We ran HSE06 on Sc<sub>4</sub>GeAs<sub>2</sub>Se (space group P2/m) and found that its calculated band gap is 0.00 eV.

We ran r2SCAN+rVV10 on the (001) CdZnTe<sub>2</sub> surface (space group P-4m2) (a half layer of Zn termination above Te) and found that its outer atoms move out from slab middle (Zn) is -1.37 Å.

We ran r2SCAN on SrAg<sub>3</sub>Al<sub>3</sub> (space group P2<sub>1</sub>/m) and found that its nearest neighbours (Ag–Al) is 2.54 Å and its nearest neighbours (Sr–Al) is 3.24 Å.

We ran r2SCAN on YScIn (space group P63/mmc) and found that its states at the Fermi level is 0.93 per eV per atom.

When CaB<sub>2</sub>Te<sub>4</sub> (space group I4/m) is calculated with PBEsol, the lowest optical phonon at the zone centre (negative if imaginary) is -93.26 cm⁻¹.

When double perovskite Sr<sub>2</sub>CaWO<sub>6</sub> (space group P2<sub>1</sub>/c) is calculated with HSE06, the calculated least direct gap is 4.70 eV, the calculated band gap with spin-orbit coupling is 4.61 eV and the calculated least direct gap with spin-orbit coupling is 4.66 eV. Measurements on it find a band gap of 3.6 eV (powder, diffuse reflectance) and a band gap of 3.51 eV (double perovskite, powder, optical gap quoted from earlier work).

We ran MACE-MPA-0 (machine-learned potential) on Cs<sub>2</sub>Sb<sub>2</sub>SeTe<sub>3</sub> (space group P1) and found that its lowest optical phonon at the zone centre (negative if imaginary) is 20.52 cm⁻¹.

When LiErS<sub>2</sub> (space group R-3m) is calculated with r2SCAN, the electronic permittivity by r2SCAN is 5.39.